At the HSE06 + SOC level, p-type conduction in WMo2Te4Se2 (space group P3m1) shows a thermoelectric power at 900 K and a carrier density of 1e+18 cm⁻³ of -156 μV K⁻¹, a thermoelectric power at 900 K and a carrier density of 1e+19 cm⁻³ of 389 μV K⁻¹, a thermoelectric power at 900 K and a carrier density of 1e+20 cm⁻³ of 279 μV K⁻¹ and a thermoelectric power at 900 K and a carrier density of 1e+21 cm⁻³ of 138 μV K⁻¹.

According to r²SCAN, the lead osmium oxide Pb4Os6O19 (space group I23) has a bulk-to-shear modulus ratio of 2.62, a vl of 4.57 km/s, a transverse speed of sound of 2.30 km/s, a Debye velocity of 2.58 km/s, a Debye temp. of 322 K and an amorphous limit of the lattice thermal conductivity of 0.90 W/(m K).

According to PBEsol, the vanadium tantalum silicide VTaSi (space group P4/nmm) (at the lattice parameters of HfTaSi) has a c-axis resistivity–mean free path product of 20.09 10⁻¹⁶ Ω m².

At the PET-OMAD-S (machine-learned potential) level, the scandium titanium tin nitride ScTiSnN (space group P-3m1) shows a frequency of the lowest Γ-point optical mode (negative values denote imaginary frequencies) of 62.69 cm-1.

According to r2SCAN and PBEsol+U, the lanthanum manganese tin sulfide La6MnSn2S14 (space group P3) has a wavenumber of the highest-lying longitudinal polar phonon of 402 cm-1.

According to r²SCAN, a dilute Al solute in Mn3Sn2 (space group Pnma) (remark: it replaces Sn) has a solution energy at the solubility limit of 0.55 eV, a change in volume on solute incorporation of -5.8 Å³ per solute atom and an impurity magnetic moment of -0.2 μB.

According to r2SCAN+rVV10, Au2Tl2I3Br5 (space group P1) (-1.5% biaxial strain in the (001) plane) (remark: without LO-TO splitting) has a highest Γ-point phonon frequency of 240 cm-1.

According to r2SCAN+U, the manganese niobium oxide MnNb4O12 (space group P1) (temp. 300 K) has a median phonon MFP for thermal transport of 35 nm, a median group velocity of heat-carrying phonons of 3.1 km/s and a median relaxation time of heat-carrying phonons of 9.2 ps.

According to r²SCAN, the barium scandium oxide Ba2Sc2O5 (space group P4/mmm) (temp. 300 K) has a phonon thermal conductivity along the a axis of 3.4 W/(m K), a κL,b of 3.4 W/(m K) and a κL,c of 2.4 W/(m K).

According to r²SCAN, Y6PSe3S2 (space group C2/m) has an ε2^inter(0.5 eV) of 56, an ε2^inter(0.75 eV) of 18, an ε2^inter(1 eV) of 8.0, an ε2^inter(1.25 eV) of 20, an ε2^inter(1.5 eV) of 11 and an ε2^inter(2 eV) of 3.8.

At the r²SCAN level, Sr2IrO4 (space group I41/acd) shows a normalized volume derivative of the magnetic moment, (V/M)(dM/dV) of 0.11 and a hydrostatic bulk modulus of 143 GPa. Measurements on it find a bulk modulus of 162 GPa (20 K, synchrotron powder XRD in a diamond anvil cell with helium).

At the r2SCAN+rVV10 level, a neutral In vacancy in Ba5In2Bi5 (space group C2/m) (In-rich) shows a formation energy of the unrelaxed defect of 0.10 eV.

At the r2SCAN+U level, CoFe2V3(PO4)6 (space group P1) shows a single-crystal elastic constant C24 of -10.9 GPa, a single-crystal elastic constant C25 of 0.1 GPa, a single-crystal elastic constant C26 of -23.4 GPa, a single-crystal elastic constant C34 of -13.7 GPa, a single-crystal elastic constant C35 of -21.1 GPa and a single-crystal elastic constant C36 of -0.6 GPa.

According to r²SCAN, CuPtSe4 (space group P2/m) has a plasma frequency of 3.17 eV, an rms band velocity at the Fermi level of 4.30 ×10⁵ m/s, a ρ0λ product of 22.8 ×10⁻¹⁶ Ω m², a lowest plasma frequency ωp of 2.27 eV, a maximum plasma frequency of 3.69 eV and a ρλ product along the best axis of 17.7 ×10⁻¹⁶ Ω m².

At the a hybrid's calculation of manganese's light (HSE06 ΔSCF on r2SCAN+U's structure, scaled to measurement) level, ZnS2O6F2 (space group P-3) shows a Mn²⁺ emission energy of 2.05 eV.

According to r²SCAN, the Sc-Co-Ga compound Sc2CoGa2 (space group C2/m) has a plasma frequency of 2.31 eV, an rms band velocity at the Fermi level of 2.66 ×10⁵ m/s, a ρ0λ product of 27.4 ×10⁻¹⁶ Ω m², a lowest plasma frequency ωp of 1.36 eV, a maximum plasma frequency of 3.31 eV and a ρλ product along the best axis of 14.6 ×10⁻¹⁶ Ω m².

At the r2SCAN shifted to the HSE06 gap level, the rubidium osmium tantalum oxide Rb2Os3TaO12 (space group R-3m) shows a theoretical optical absorption onset relative to Eg of 0.01 eV, a photon energy at which the direct absorption coefficient reaches 10 μm⁻¹ of 1.01 eV, a direct absorption coefficient at 589 nm of 51 per μm and a maximum theoretical PV efficiency for a 0.5-micrometer-thick absorber (direct absorption only) of 31.0 %.

At the r2SCAN+rVV10 level, the lanthanum silver antimonide LaAgSb2 (space group P4/nmm) shows a σ_abs/V for a small spherical nanoparticle in water at λ = 400–700 nm of 12 μm²/μm³ and a σ_abs/V for a small spherical nanoparticle in water at λ = 700–1350 nm of 7.3 μm²/μm³.

At the r2SCAN+rVV10 level, the magnesium manganese telluride Mg2MnTe3 (space group Cc) shows an E_hull of 16 meV/atom, a cohesive energy Ec of 3.29 eV/atom, a mass density of 4.13 g/cm3 and a formation enthalpy with spin-orbit coupling of -0.850 eV/atom.

According to r²SCAN, the neptunium beryllium phosphide NpBeP (space group P63/mmc) has a ΔEf of -0.95 eV/atom.

At the r2SCAN+rVV10 level, Y6Sb3PSe2 (space group C2/m) shows a real relative permittivity (n² − k²) at 633 nm of 7.6 and an Im(ε) at 633 nm of 7.0.

According to r²SCAN, γ-MoNi3 (temp. 600 K) (remark: metallic, and in good metals electrons carry most of the heat; by r2SCAN, their part is 34 W/(m K) at 300 K; the lattice part leaves out scattering by electrons, so may be too high) has a phonon thermal conductivity along the a axis of 9.0 W/(m K), a κL,b of 9.5 W/(m K) and a κL,c of 7.8 W/(m K).

At the r²SCAN level, the strontium magnesium boride SrMgB12 (space group P4/mmm) shows a theoretical minimum direct band gap of 0.34 eV.

According to r2SCAN with HSE06 band edges, substitutional nitrogen on the oxygen site (N(O)) in AgBO2 (silver metaborate) (space group Cc) (4a site at (0.08, 0.04, 0.29)) (remark: further charges may be stable) has a (0/−) acceptor level above the valence band of 1.23 eV and a (0/−) acceptor level below the conduction band of 1.54 eV.